DFT results

[r²SCAN] La6RhZn (I4/mmm): electrons per atom (filled shells, La 5d) = 2.3, band centre from the Fermi level (filled shells, La 5d) = -1.21 eV, electrons per atom (filled shells, La 4f) = 0.1, band centre from the Fermi level (filled shells, La 4f) = -0.95 eV, electrons per atom (filled shells, Rh 4d) = 8.3, band centre from the Fermi level (filled shells, Rh 4d) = -2.21 eV
[LDA] SrMnP (P4/nmm), P = 4.5 GPa: net magnetic moment = 0.45 μB/atom
[r²SCAN] Ba2Ag3GaSn4 (P-4m2): density = 7.10 g/cm³
[SOGGA] Mo5Sn (Cmmm), on the lattice of Ta5Sn: density of states within about 0.2 eV of the Fermi level = 1.064 states/eV per atom
[r2SCAN+rVV10] HgCd3Br8 (R-3m): hole mass (in the ab plane) = 2.0 m_e, hole mass (along c) = 1.6 m_e
[r²SCAN] Hf2ON2 (P1): electron mass (at 12° from the normal to the bc plane) = 0.59 m_e, electron mass (at 12° from [01−1]) = 0.66 m_e, electron mass (along [011]) = 0.83 m_e
[r2SCAN+SOC] Mg6Sn2Si (Immm) (remark: The undoped crystal's own electrons and holes change the coefficient by 10 μV/K or more up to 10¹⁸ per cm³ at 300 K, up to 10¹⁹ at 600 K and up to 10²⁰ at 900 K, and the second set's often at heavier doping and lower temperature too. Those values, of which some even have their sign reversed, hang on the gap, and on giving electrons and holes the same relaxation time. r2SCAN usually makes a gap too narrow. HSE06 gives these bands a gap of 0.26 eV): undoped conductivity over relaxation time (c, 300 K) = 0.017 ×10¹⁸ per Ω m s, undoped conductivity over relaxation time (c, 600 K) = 0.69 ×10¹⁸ per Ω m s, undoped conductivity over relaxation time (c, 900 K) = 3.3 ×10¹⁸ per Ω m s
[r2SCAN+rVV10] ZrC(100)/Ca3AsN(100) interface: shortest distance across = 2.62 Å, interface dipole = 1.72 eV
[r2SCAN+rVV10] TmMg(110)/Cs2ZrCl6(110) interface (remark: this method failed a lab check: work of separation): work of separation = 0.53 J/m²
[HSE06] Li2CdSiS4 (I-4): calculated least direct gap = 4.49 eV, calculated band gap with spin-orbit coupling = 4.35 eV; vs measured: Li2CdSiS4 (Pmn21): band gap = 3.76 eV; Li2CdSiS4 (orthorhombic, Pmn21): band gap = 3.76 eV
[r2SCAN+rVV10] Mn3Te4 (R-3m): lowest optical phonon at the zone centre (negative if imaginary) = 37.05 cm⁻¹
[r²SCAN] SiGe7 (P-4m2), P = 4 GPa: lowest optical phonon at the zone centre (negative if imaginary) = 73.48 cm⁻¹
[r2SCAN+rVV10] BaIn2BiSb(01-15) (R-3m): work function = 3.41 eV
[r²SCAN] La6Cu5Ga (Cmmm): interband ε2 (0.5 eV) = 75, interband ε2 (0.75 eV) = 40, interband ε2 (1 eV) = 27, interband ε2 (1.25 eV) = 22, interband ε2 (1.5 eV) = 21, interband ε2 (2 eV) = 17
[r²SCAN] TaNbCr4 (F-43m): absorption of a small sphere in water (400 to 700 nm) = 8.0 μm²/μm³, absorption of a small sphere in water (700 to 1350 nm) = 2.5 μm²/μm³
[HSE06] K2NaUBr8 (P2/m): sizes of the largest moments within atomic spheres (U) = 1.17 μB
[r2SCAN with HSE06 band edges] Na14Cd2O9 (P-3), In(Cd): transition level above valence band (+1/0) = 2.79 eV, transition level below conduction band (+1/0) = 0.09 eV
[r2SCAN+rVV10] amorphous HfSiZrOxNy (Hf:Si:Zr = 77:15:8, O:N = 58:42) (remark: a learned potential made the glass): harmonic heat capacity (500 K) = 0.333 J/(g K), harmonic heat capacity (600 K) = 0.346 J/(g K)
[r2SCAN+D3(BJ)-ATM] LiLuRuH6 (F-43m): static dielectric constant = 12.8
[r²SCAN] ThNiSiH (P3m1): states at the Fermi level per eV per atom of its element (Th 6d) = 0.53, states at the Fermi level per eV per atom of its element (Th 5f) = 0.17, states at the Fermi level per eV per atom of its element (Ni 3d) = 0.51, states at the Fermi level per eV per atom of its element (Si 3p) = 0.35, states at the Fermi level per eV per atom of its element (H 1s) = 0.024
[r2SCAN+U] YbWF6 (P-1): net magnetic moment = 0.25 μB/atom
[HSE06] AgCuHfSe3 (Cmcm), cell parameters taken from InCuHfSe3: calculated smallest direct gap = 0.795 eV
[HSE06] NaNiIrF6 (P-31c): calculated band gap = 4.46 eV
[r2SCAN+rVV10] NH4Gd(C2O4)2·H2O (P2/c): mean phonon frequency (N) = 591 cm-1, mean phonon frequency (H) = 1710 cm-1, mean phonon frequency (Gd) = 142 cm-1, mean phonon frequency (C) = 968 cm-1, mean phonon frequency (O) = 498 cm-1
[r²SCAN] PrNiGa2 (Cmmm): resistivity at 300 K (a) = 28 μΩ cm, resistivity at 300 K (b) = 140 μΩ cm, resistivity at 300 K (c) = 29 μΩ cm
[r2SCAN+rVV10] TaTcS4 (Pm): energy above hull = 0.0 meV/atom, cohesive energy = 5.60 eV/atom, density = 6.14 g/cm³, formation energy with spin-orbit coupling = -1.048 eV/atom
[r2SCAN+SOC] Ge2TeS (P21/m), holes (remark: The undoped crystal's own electrons and holes change the coefficient by 10 μV/K or more up to 10¹⁸ per cm³ at 600 K and up to 10¹⁹ at 900 K, and the second set's often at heavier doping and lower temperature too. Those values hang on the gap, and on giving electrons and holes the same relaxation time. r2SCAN usually makes a gap too narrow. HSE06 gives these bands a gap of 0.83 eV): highest power factor over relaxation time (300 K) = 45 ×10¹⁰ W/(m K² s), highest power factor over relaxation time (600 K) = 100 ×10¹⁰ W/(m K² s), highest power factor over relaxation time (900 K) = 140 ×10¹⁰ W/(m K² s)
[r²SCAN] Ti5Pd4Pt (P4/mmm): elastic constant (C11) = 302 GPa, elastic constant (C12) = 71.3 GPa, elastic constant (C13) = 137 GPa, elastic constant (C33) = 273 GPa, elastic constant (C44) = 85.8 GPa, elastic constant (C66) = 32.2 GPa
[r2SCAN+rVV10 with HSE06 band edges] Zn5Te4S (Imm2), S(Zn), 2a site (0, 0, 0), most favorable growth conditions for the defect (remark: further charges may be stable): formation energy with Fermi level at valence band top (charge 0) = 2.36 eV, formation energy with Fermi level at valence band top (charge -1) = 3.46 eV, formation energy with Fermi level at valence band top (charge -2) = 4.62 eV
[r²SCAN] Ni6SiB2 (Immm): plasma frequency = 2.98 eV, rms Fermi velocity = 2.37 ×10⁵ m/s, resistivity times mean free path = 14.8 ×10⁻¹⁶ Ω m², lowest plasma frequency = 2.77 eV, highest plasma frequency = 3.18 eV, resistivity times mean free path along best axis = 13.4 ×10⁻¹⁶ Ω m²
[r2SCAN shifted to the HSE06 gap] RbHfF5 (Cmce): refractive index at 589 nm (along a) = 1.54, refractive index at 589 nm (along b) = 1.51, refractive index at 589 nm (along c) = 1.51
[r2SCAN+rVV10 with HSE06 band edges] SrF2(110) grown on CoCr2O4(110): valence offset (film less substrate) = -3.60 eV, conduction offset (film less substrate) = 1.62 eV